First-principles data

compound & space group & system & theory & remark & result & lab value \\
\hline
hexagonal Mn$_{5}$Si$_{3}$ & P6$_{3}$/mcm & - & r²SCAN & - & atomic volume 12.7 A^3/atom & volume 12.38 Å³/atom (diffraction) \\
HgF$_{2}$ (mercuric fluoride) & Fm$\bar{3}$m & uniaxially strained by -2.4% along [111] & GGA-PBEsol & - & lowest zone-center optical phonon frequency (negative if imaginary) 182.3 1/cm & - \\
quadruple perovskite GdCu$_{3}$Fe$_{4}$O$_{12}$ & - & - & r2SCAN+U & - & shear modulus of elasticity 101.8 GPa; E 263 GPa & - \\
TiSiO$_{4}$ (titanium orthosilicate) & P2 & - & GGA-PBE & doubtful & hole effective mass (harmonic mean over directions) 2.215 m₀ & - \\
K$_{4}$CaBi$_{2}$ & R$\bar{3}$m & - & HSE & - & calculated smallest valence-to-conduction band separation at the same k-point 0.46 eV & - \\
B2 RuGa & - & +2% (110) biaxial strain & GGA-PBEsol & - & lowest zone-center optical phonon frequency (negative if imaginary) 186.9 1/cm; λ$_{ep}$ 0.722; electron MFP at room temperature 4.472 nm & - \\
Ba$_{2}$Ag$_{2}$O$_{3}$ & C2/m & N-for-O substitution & the study of a defect (r2SCAN, against HSE06's band edges) & - & defect formation energy E$_{f}$ (E$_{F}$ at midgap, most favorable chemical potentials) 3.89 eV; classical capture barrier height in the configuration coordinate diagram 1.31 eV & - \\
KScTe$_{2}$ & R$\bar{3}$m & - & LAK & - & elastic stiffness coefficient c$_{13}$ 18.64 GPa; elastic stiffness coefficient c$_{33}$ 55.23 GPa; elastic stiffness coefficient c$_{44}$ 23.08 GPa; ν$_{H}$ 0.230; aggregate compressional wave velocity V$_{P}$ 3.852 km s⁻¹; transverse wave speed c$_{T}$ in a polycrystalline solid 2.281 km s⁻¹ & - \\
Cu3Au-type Pt$_{3}$Zn & - & - & isotropic Eliashberg theory in r2SCAN & - & r2SCAN-based critical temperature within the isotropic Migdal–Eliashberg formalism 1.4 K & - \\
PtAg3 & Pmmm & - & GGA-PBEsol & - & atomic volume 16.1 A^3/atom & - \\
SiP (silicon phosphide) & P6$_{3}$/mmc & - & r2SCAN+rVV10 & - & K$_{0}$ 43 GPa & - \\
TiMo$_{2}$ & I4/mmm & - & GGA-PBEsol & - & atomic volume 15.3 A^3/atom & - \\
C$_{3}$Si(11$\bar{2}$0) surface & R3m & d$_{slab}$ = 5.7 Å & Tersoff (force field) & - & surface energy γ 0.09 J/m2 & - \\
LaMoO$_{4}$Br & Pc & - & GW (G₀W₀@HSE06) & - & calculated E$_{gap}$ 4.59 eV & - \\
W$_{3}$MoS$_{8}$ & Pmm2 & -3.6% (010) biaxial strain, out-of-plane dimension fixed & HSE06@PBE & - & calculated E$_{gap}$ 1.34 eV & Mo0.25W0.75S2 (alloy, P63/mmc): optical gap 1.9 eV (1 layer, reflectance contrast at room temperature) \\
Ra2AuAs & Fm-3m & - & r²SCAN & - & atomic volume 34.4 A^3/atom & - \\
NiPtAl$_{3}$ & P2$_{1}$/m & - & r²SCAN & - & formation energy per atom -0.84 eV atom⁻¹ & - \\
YPt$_{2}$Ga$_{3}$ & P6/mmm & - & r²SCAN & - & ρ$_{calc}$ 10.74 g/cc; cohesive energy of the solid 4.85 eV atom⁻¹; Fermi-level density of states 0.36 per eV per atom & - \\
L12 Pt$_{3}$Sn & Pm$\bar{3}$m & - & GGA-PBEsol & - & atomic volume 16.1 A^3/atom & volume 16.00 Å³/atom (diffraction) \\
perovskite potassium magnesium fluoride & Pm$\bar{3}$m & - & GGA-PBEsol & - & isotropic shear modulus μ (Hill approximation) 47.95 GPa; Hill-averaged Young's modulus 118.5 GPa; elastic stiffness coefficient c$_{11}$ 142.1 GPa; elastic stiffness coefficient c$_{12}$ 41.05 GPa; elastic stiffness coefficient c$_{44}$ 46.30 GPa; maximum zone-centre vibrational frequency of the computational cell 499.8 1/cm & shear modulus 48.8 GPa, C11 138.5 GPa (298 K, ultrasonic pulse superposition), C12 44.1 GPa (298 K, ultrasonic pulse superposition), C44 49.83 GPa \\
Ti$_{4}$InC$_{2}$S & P$\bar{6}$m2 & - & r²SCAN & - & atomic volume 13.8 A^3/atom & - \\
NbSe$_{2}$ (niobium diselenide) & P6$_{3}$/mmc & isolated sheet, 2-layer slab & PBE+D3(BJ) & - & cleaving energy 0.59 J/m2 & - \\
Nb$_{2}$Be$_{2}$Al & Fdd2 & - & linear response in PBEsol & - & dimensionless e-ph coupling constant 0.42 & - \\
GaAlN$_{2}$ & R3m & - & GGA-PBE & - & hole effective mass (harmonic mean over directions) 0.507 m₀ & - \\